r²SCAN+rVV10 run on HgS1−xTex (x = 0.119) (P3221), random mixed crystal finished: volume = 25 Å^3/atom
LDA run on BaPt2 (Fd-3m) finished: volume = 20 Å^3/atom
r²SCAN+U run on europium bismuth iron oxide Eu2BiFeO7 (Imma) finished: volume = 13 Å^3/atom
OFR2 run on lanthanum nitride LaN2 (I4/mmm) finished: volume = 14 Å^3/atom
MACE-MPA-0 (machine-learned potential) run on titanium tantalum niobium carbide TiTa2Nb3C3 (R3) finished: volume = 14 Å^3/atom
r²SCAN+rVV10 run on GeAs2Se5 (P4/mmm) finished: volume = 22 Å^3/atom
r²SCAN+rVV10 run on CH3O3PPb (R-3) finished: volume = 14 Å^3/atom
r2SCAN run on Sr3Pd4In2 intermetallic (C2/m) finished: volume = 25 Å^3/atom
r2SCAN run on NdBN (Cmcm) finished: volume = 13 Å^3/atom
PBEsol run on cerium silver germanide CeAgGe (P63mc) finished: volume = 22 Å^3/atom; vs expt.: volume 22.98 Å³/atom (diffraction)
r2SCAN run on magnesium hafnium fluoride MgHfF6 (Fm-3m) finished: volume = 16 Å^3/atom
EAM (force field) run on Zr2Fe3Ni intermetallic (R-3m) (remark: not the ground state) finished: volume = 14 Å^3/atom
rVV10 run on iron niobium sulfide FeNb2S6 (C2/m) finished: volume = 20 Å^3/atom
HSEsol run on Ca2InNbO6 (P21/c) finished: volume = 12 Å^3/atom; vs expt.: volume 12.52 Å³/atom (diffraction)
mBEEF run on Ba6SiGeO2 (I-42m), -3% uniaxial strain along [110] finished: volume = 31 Å^3/atom
MACE-MPA-0 (machine-learned potential) run on Mo4InB2P (P-6m2) finished: volume = 14 Å^3/atom
r2SCAN run on Y3Ru3Ga (Cmcm) finished: volume = 21 Å^3/atom
PBEsol run on lithium copper sulfide LiCu4S4 (P-3m1) finished: volume = 15 Å^3/atom
r2SCAN run on YCuSi (P4/nmm) finished: volume = 18 Å^3/atom; vs expt.: YCuSi (P63/mmc): volume 18.49 Å³/atom (diffraction)
r2SCAN run on YSc2Rh (Cmcm) finished: volume = 23 Å^3/atom
MACE-MPA-0 (machine-learned potential) run on B2 RhAl (Pm-3m) finished: volume = 14 Å^3/atom
r²SCAN+rVV10 run on PuBr3-type AmBr3 finished: volume = 29 Å^3/atom
r²SCAN+rVV10 run on LiPtSbS3 (P212121) finished: volume = 20 Å^3/atom
r2SCAN run on rubidium aluminum phosphide RbAlP (C2/m), -1.6% uniaxial deformation along [010] finished: volume = 26 Å^3/atom
r2SCAN run on BaNi3P7 (R3m) finished: volume = 19 Å^3/atom
r²SCAN+rVV10 run on C9H19NO7 (P1) finished: volume = 8 Å^3/atom
rigid-ion Morse (force field) run on LiNbO3-type ZnTiO3 (R3c), +1.5% biaxial strain in the (0001) plane finished: volume = 10 Å^3/atom
r2SCAN run on KTeOF3 (P42/n) finished: volume = 17 Å^3/atom; vs expt.: volume 16.71 Å³/atom (diffraction)
PET-OMat-S+D3(BJ) (machine-learned potential) run on lead zinc sulfide PbZn6S7 (R3m) finished: volume = 21 Å^3/atom
r²SCAN+U run on strontium cobalt fluoride SrCoF4 (P21) finished: volume = 14 Å^3/atom
rev-vdW-DF2 run on TeS2 (R-3m), +2.4% uniaxial deformation along [11-20] finished: volume = 25 Å^3/atom
r²SCAN+SOC run on Zr3Ti3Si2P (P-62m) finished: volume = 17 Å^3/atom